Calculations on rhombohedral RbPuTe2 [#166] with r²SCAN+rVV10 yield a ΔE_hull of 0.0 meV per atom, a cohesive energy E_c of 3.84 eV/atom, a crystal density of 6.29 g cm⁻³ and a DFT+SOC formation energy of -1.429 eV/atom.
With r2SCAN meta-GGA, we obtain for orthorhombic Ir2Si [#62] (at 600 K) a size of cubic forces relative to harmonic forces in per cent for classical thermal motion of 24, a percentage contribution of four-phonon processes to the scattering of heat-carrying phonons of 11 and a percentage contribution of tunneling to thermal conductivity of 8.
Calculations on gamma-Ti3O5 [C2/c] with r²SCAN+U yield a ΔH_f of -3.2 eV/atom. When Ti3O5 (monoclinic, C2/m) is measured, the formation enthalpy is -2461 kJ/mol (298 K).
Calculations on HfZrCSe [P63mc] with r2SCAN meta-GGA yield a calculated energy gap including spin-orbit interaction of 0.00 eV.
With r²SCAN shifted to the HSE06 gap, we obtain for tetragonal SrPdF4 [#140] a real part of the refractive index at 589 nm with the electric field perpendicular to c of 1.60 and a refractive index n in the crystallographic c direction at λ = 589 nm of 1.65.
Calculations on orthorhombic Mn3FeCo2Ni6 [#25] (-1% biaxial strain in the (001) plane) with HSE06 hybrid DFT yield a mean density of states in a window of roughly ±0.4 eV centred on E_F of 0.343 states/eV per atom, an electron spin polarization in an energy window around E_F of -47.22 % and a highest spin moment of any atom of 3.724 μB.
Calculations on the (100) surface of cubic perovskite KMnF3 [Pm-3m] (ending in KF over MnF2 and, on the other side, ending in MnF2 over KF) with r²SCAN+U yield an average surface energy of the two slab faces of 0.48 J/m², an energy of occupied surface states above the valence band maximum of 0.27 eV, a depth of empty surface states below the conduction band minimum of 0.44 eV and an average tensile surface stress (τ_11 + τ_22)/2 of 0.9 N/m.
With r²SCAN with HSE06 band edges, we obtain for Cu3Se2 on AlGaAs2(001) (remark: this method failed its lab check) a Schottky barrier to the conduction band of 1.05 eV and a Schottky barrier to the valence band of 0.69 eV.
With r2SCAN meta-GGA, we obtain for tetragonal Sc4Cu3Al [#123] a Fermi-level DOS projected onto Sc 3d orbitals (per eV per Sc atom) of 0.72, a Fermi-level DOS projected onto Cu 3d orbitals (per eV per Cu atom) of 0.12 and a Fermi-level DOS projected onto Al 3p orbitals (per eV per Al atom) of 0.48.
With HSE06 + spin-orbit coupling, we obtain for electrons in rhombohedral BaSr2(AsO4)2 [#166] a S (600 K, doping 1e+18 cm⁻³) of -467 uV/K, a S (600 K, doping 1e+19 cm⁻³) of -273 uV/K and a S (600 K, doping 1e+20 cm⁻³) of -106 uV/K.
With r2SCAN meta-GGA, we obtain for tetragonal La2Ni3AlGe4 [#115] an average interband ε₂ between 800 and 2500 nm of 23.
Calculations on tetragonal Ir4Zn2GaGe [#123] with r2SCAN meta-GGA yield a shear modulus of 96.3 GPa, a Young's modulus of elasticity of 256 GPa, a Poisson ratio of 0.33, a crystal density of 15.9 g cm⁻³, an incompressibility K of 247 GPa and an elastic anisotropy index Aᵁ of 0.00.
With rev-vdW-DF2, we obtain for C14 zirconium dialuminide [#194] a ΔH_f of -0.5 eV/atom. In experiments on it, the formation enthalpy is -169 kJ/mol (at 298 K, by solution calorimetry).
With HSE06 hybrid DFT, we obtain for trigonal Mg2V4CN [#164] a cell volume per atom of 13 Å³ per atom.
With r2SCAN meta-GGA, we obtain for hexagonal CeIr3B2 [#191] a bulk modulus of 259 GPa.
With HSE06 hybrid DFT, we obtain for trigonal SrPb2Te3 [#164] a photon energy at which the absorption coefficient reaches 10 μm⁻¹ of 2.313 eV, a reflectance at 589 nm of 40.44 %, an index of refraction n for 589 nm light of 4.489, an extinction coefficient k at 589 nm of 0.127, an index of refraction n for 193 nm light of 0.850 and an extinction coefficient k at 193 nm of 1.439.
With r²SCAN+U, we obtain for triclinic PdCrF6 [#2] a vibrational Helmholtz energy A_vib at 50 K of 57 meV per atom, a vibrational Helmholtz energy A_vib at 100 K of 55 meV per atom, a vibrational Helmholtz energy A_vib at 200 K of 45 meV per atom, a vibrational Helmholtz energy A_vib at 298 K of 27 meV per atom, a vibrational Helmholtz energy A_vib at 600 K of -67 meV per atom and a vibrational Helmholtz energy A_vib at 1000 K of -249 meV per atom.
With r²SCAN+rVV10, we obtain for monoclinic UHfSe4 [#12] a Fermi-level DOS projected onto U 6d orbitals (per eV per U atom) of 0.087, a Fermi-level DOS projected onto U 5f orbitals (per eV per U atom) of 1.66, a Fermi-level DOS projected onto Hf 5d orbitals (per eV per Hf atom) of 0.28 and a Fermi-level DOS projected onto Se 4p orbitals (per eV per Se atom) of 0.048.
Calculations on interstitial Al in ZnAl2O4 spinel [Fd-3m] with r²SCAN with HSE06 band edges yield an unpaired-electron count n_unp at a net charge of +3 of 0.00, an unpaired-electron count n_unp at a net charge of +2 of 1 and an unpaired-electron count n_unp at a net charge of +1 of 0.00.
Calculations on trigonal Sr2H3I [#164] (at 300 K) with r2SCAN meta-GGA yield a median mean free path (MFP) of heat-conducting phonons of 10 nm, a median heat-carrier speed of 2.0 km/s and a median phonon lifetime (heat-carrying modes) of 5.6 ps.
Calculations on trigonal BiGaAsO6 [#163] with r2SCAN meta-GGA yield a hyperbolic bandwidth of 0.00 eV and an average interband ε₂ between 800 and 2500 nm of 0.95.
With r2SCAN meta-GGA, we obtain for orthorhombic Sc2Pd5Cu [#55] a Fermi-level DOS projected onto Sc 3d orbitals (per eV per Sc atom) of 0.30, a Fermi-level DOS projected onto Pd 4d orbitals (per eV per Pd atom) of 0.046 and a Fermi-level DOS projected onto Cu 3d orbitals (per eV per Cu atom) of 0.023.
With r²SCAN+U, we obtain for PbFeMo2O8 [C2/m] a J_s of 0.24 T.
With r²SCAN+U, we obtain for trigonal Ba3MnSb2O6 [#164] a ΔH_f of -2.2 eV/atom.
With r2SCAN meta-GGA, we obtain for tetragonal Nb2VRu3 [#123] a density of states at the Fermi energy of 0.96 per eV per atom.
With r2SCAN meta-GGA, we obtain for CaFe2O4-type BaHo2O4 (at 600 K) a median speed of heat-carrying phonons along the highest-κ direction of 2.0 km/s and a κ-weighted median phonon lifetime for transport along the most conductive direction of 3.2 ps.
Calculations on orthorhombic V5Ga [#65] with r2SCAN meta-GGA (remark: The state that began with all its spins parallel has lost its moments, and lies 30 meV per spin above this order in r2SCAN, which is far less than parallel spins do in the model. So its spins don't follow the model, and none of these values can be relied on) yield a magnon band width of 473 meV and a largest spin-wave velocity of 110 km/s.
Calculations on the (0001) surface of Zr3N [R-3c] with the study of adsorption in HSE06+D4 (starting from r²SCAN's structures) yield a H adsorption energy (HSE06+D4) of -1.42 eV.
Calculations on cubic CaLaZnGe [#216] with r2SCAN meta-GGA yield a distance between the nearest calcium and zinc atoms of 3.19 Å, a distance between the nearest lanthanum and germanium atoms of 3.19 Å and a distance between the nearest lanthanum and zinc atoms of 3.19 Å.
Calculations on Ba2LaFe2O7 [I4/mmm] with r²SCAN+U yield an ε_1 at 633 nm of 4.0 and an imaginary permittivity ε″ at 633 nm of 1.1.
Calculations on ZnNiAlO4 [C2/c] with r²SCAN+U yield an elastic modulus c11 of 277 GPa, an elastic modulus c12 of 174 GPa, an elastic modulus c13 of 153 GPa, an elastic modulus c22 of 276 GPa, an elastic modulus c23 of 158 GPa and an elastic modulus c33 of 274 GPa.
With r2SCAN meta-GGA, we obtain for the orthorhombic CaIrSn2(010) surface [#63] (Ca termination above 2 Sn) a scalar surface stress ½ Tr f (positive if tensile) of 0.7 N/m.